Simulation summary

BaInPbH (P3m1) by r²SCAN+rVV10 -> m$_h$ (∥ ab) 0.10 m₀, effective hole mass along the crystallographic c axis 0.56 m₀
CsTbGeS$_4$ (P2$_1$) by r²SCAN+rVV10 -> hole effective mass along [010] 0.38 m₀, a-axis hole mass m$_h$,a 4.0 m₀
silver protactinium selenide AgPaSe$_3$ (C2/m) by r²SCAN+rVV10 -> effective mass of holes at an angle of 4° to [101] 0.59 m₀, hole effective mass along [010] 3.1 m₀, effective mass of holes at an angle of 10° to [10$\bar{1}$] 5.5 m₀
calcium manganese iodide CaMn$_2$I$_6$ (P$\bar{3}$1m) by r²SCAN+U+rVV10 -> m$_h$ (∥ ab) 2.2 m₀
α-Li$_4$Zn(PO$_4$)$_2$ by DFT-r2SCAN -> hole effective mass at 3° from the c axis 5.5 m₀, hole effective mass at 3 degrees from the direction perpendicular to the bc plane 13 m₀, hole effective mass along [010] 14 m₀
thallium samarium holmium telluride Tl$_3$Sm$_2$HoTe$_6$ (C2/m) by r²SCAN+rVV10 -> m$_h$* (⊥ ab plane) 0.17 m₀, hole effective mass along [010] 0.26 m₀, a-axis hole mass m$_h$,a 0.26 m₀
Ca$_2$SnO$_2$Se$_2$ (C2/m) by DFT-r2SCAN -> hole effective mass along [010] 0.32 m₀, effective hole mass along the crystallographic c axis 0.82 m₀, effective hole mass m$_h$ along the reciprocal axis a* 5.8 m₀
cesium platinum uranium oxide Cs$_2$PtU$_3$O$_{12}$ (R$\bar{3}$m) by DFT-r2SCAN -> m$_h$ (∥ ab) 1.3 m₀, effective hole mass along the crystallographic c axis 3.0 m₀
BaCu2V2O8 (I-42d) by DFT-r2SCAN -> m$_h$ (∥ ab) 18 m₀, effective hole mass along the crystallographic c axis 23 m₀
C$_{13}$H$_{13}$F$_3$O$_2$ (P$\bar{1}$) by r²SCAN+rVV10 -> effective mass of holes at 23° to the ac-plane normal 9.3 m₀, hole effective mass at 29° from the a axis 11 m₀, hole effective mass at 19° from the c axis 31 m₀
cesium actinium tungsten oxide CsAcW$_2$O$_7$ (P4/mmm) by r²SCAN+U -> m$_h$ (∥ ab) 1.4 m₀
C$_8$H$_{10}$Cl$_2$N$_6$Zn (C2/c) by r²SCAN+rVV10 -> hole effective mass along [010] 3.2 m₀, hole effective mass at 3° from the a axis 4.1 m₀
TeSe (Fddd) by r²SCAN+rVV10 -> hole effective mass along [010] 0.65 m₀, a-axis hole mass m$_h$,a 0.83 m₀, effective hole mass along the crystallographic c axis 0.97 m₀
cesium yttrium beryllium telluride CsYBeTe$_3$ (Cmcm) by r²SCAN+rVV10 -> a-axis hole mass m$_h$,a 0.18 m₀, effective hole mass along the crystallographic c axis 1.6 m₀, hole effective mass along [010] 2.9 m₀
As2SeS2 (R-3m) by r²SCAN+rVV10 -> m$_h$ (∥ ab) 0.59 m₀, effective hole mass along the crystallographic c axis 0.52 m₀
tin selenide SnSe (P2$_1$/m) by r²SCAN+rVV10 -> hole effective mass along [010] 0.088 m₀, hole effective mass at 7° from the a axis 0.16 m₀, hole mass 7° off the ab-plane normal 0.44 m₀ [experiment: SnSe (orthorhombic Pnma (layered, black-phosphorus-like)): hole mass 0.2 m_e (Shubnikov-de Haas oscillations)]